Calculated properties

formula, symmetry, system, method, result, experiment
Rb4I3Br, Pm-3m, -, DFT (PBEsol), calculated band gap 3.9 eV, -
Li2Ni3CuB3, C222, -, r2SCAN meta-GGA, density 5.44 g/cm³; energy above competing phases 27 meV/atom; cohesive energy 4.68 eV/atom; states at Fermi level 0.19 per eV per atom, -
UMnSbN, P4/nmm, -, r2SCAN meta-GGA, formation energy -1.0 eV/atom, -
zinc-blende CdSe, -, -, PET-OMAD-S (machine-learned potential), shear modulus (Hill average) 14.54 GPa; Young's modulus (Hill average) 39.85 GPa; elastic constant C11 62.04 GPa; elastic constant C12 45.65 GPa; elastic constant C44 21.35 GPa; Poisson's ratio (Hill average) 0.370, "CdSe (F-43m): Young's modulus = 53 GPa (film, on GaSb (211)B substrate, nanoindentation); CdSe (P63mc): shear modulus = 15.3 GPa, Poisson's ratio = 0.37"
SrHgO2, R-3m, -, HSE06@PBE, calculated smallest direct gap 4.391 eV, -
orthorhombic YF3, Pnma, -, an estimate of Ce³⁺'s light (PBEsol ΔSCF and a learned potential's force constants), estimated Stokes shift of Ce³⁺ 0.93 eV; estimated width of each of Ce³⁺'s two emission bands at 300 K 380 meV, -
Cs2TeI6, Fm-3m, +0.8% isotropic strain within the (001) plane, optB86b-vdW, calculated smallest direct gap 1.552 eV, -
Ba2PbWO6, C2/m, -, "a calculation of effective masses (r2SCAN on HSE06's structure, without spin-orbit coupling)", mean hole mass in r2SCAN 0.50 mₑ; density-of-states mass of the electrons 1.00 mₑ; electron mass in the lightest direction 0.56 mₑ; electron mass in the heaviest direction 0.77 mₑ; electrons' distance to the next band at their edge 0.23 eV; density-of-states mass of the holes 0.95 mₑ, -
K2UTcO6, P-6m2, -, r2SCAN meta-GGA, density 5.51 g/cm³; energy above competing phases 101 meV/atom; cohesive energy 5.47 eV/atom, -
KCu2S2, P-3m1, -, r2SCAN meta-GGA, width of the clear window above the lowest plasmon 0.20 eV; width of the hyperbolic range of photon energy 0.58 eV; chroma C* 7; lightness L* 37; redness a* 6; yellowness b* -4, -
BeTe, F-43m, -, DFT (PBEsol), hole mass (harmonic mean over directions) 0.275 m_e, -
TiTaCu2, P-6m2, -, PET-OMAD-S (machine-learned potential), elastic constant C11 150.1 GPa; elastic constant C12 175.5 GPa; elastic constant C13 109.8 GPa; elastic constant C33 236.8 GPa; elastic constant C44 35.82 GPa, -
AlGaPAs, R3m, -, GW (G0W0 from PBEsol), calculated band gap 1.9 eV, -
SnO, Pca21, -, HSE06 hybrid DFT, calculated least direct gap 3.00 eV, SnO (P4/nmm): smallest direct gap = 2.27 eV
K2HgTe2, Ibam, -, DFT (PBE), net magnetic moment 0.0 μB/atom, -
PaIr3B2, P6/mmm, -, DFT (PBEsol), formation energy -0.7 eV/atom, -